- K2Mg2Be3F12 (P213, Z = 4, diffraction): conventional cell volume (lab-measured) 963 Å³
- KH (Fm-3m, Z = 4, diffraction): conventional cell volume (lab-measured) 185.2 Å³
- VOCl (orthorhombic layered oxyhalide (FeOCl type), Pmmn, 6 atoms per cell): conventional cell volume (lab-measured) 98.67 Å³
- YbIn4Au2 (P21/m, Z = 2, 293 K, diffraction): conventional cell volume (lab-measured) 317.4 Å³
- Gd2Mo4O15 (P-1, Z = 3, 296 K, diffraction): conventional cell volume (lab-measured) 950.8 Å³
- Ca (α (fcc), Fm-3m, 4 atoms per cell, 298 K): conventional cell volume (lab-measured) 173.4 Å³
- SmVO4 (I41/amd, 24 atoms per cell, diffraction): conventional cell volume (lab-measured) 333.4 Å³
- KCrF3 (tetragonal distorted perovskite, I4/mcm, 20 atoms per cell): conventional cell volume (lab-measured) 291.6 Å³
- CuH16C12Br2N4O2 (P-1, 37 atoms per cell, 130 K, diffraction): conventional cell volume (lab-measured) 387.9 Å³
- PrTeAs (Pnma, 12 atoms per cell, 153 K, diffraction): conventional cell volume (lab-measured) 322.8 Å³
- Tl3CoCl5 (Cs3CoCl5 type, I4/mcm, Z = 4, powder, X-ray diffraction): conventional cell volume (lab-measured) 1031 Å³
- Cs2PdCl4 (P4/mmm, 7 atoms per cell, diffraction): conventional cell volume (lab-measured) 257.3 Å³
- BH4C6SeN2F3 (P-1, Z = 2, 296 K, diffraction): conventional cell volume (lab-measured) 401.1 Å³
- MgEr (CsCl type, Pm-3m, 2 atoms per cell): conventional cell volume (lab-measured) 52.99 Å³
- Mg3Pr (Fm-3m, 16 atoms per cell): conventional cell volume (lab-measured) 401.9 Å³
- CuIr2S4 (cuproiridsite, Fd-3m, 56 atoms per cell): conventional cell volume (lab-measured) 954.8 Å³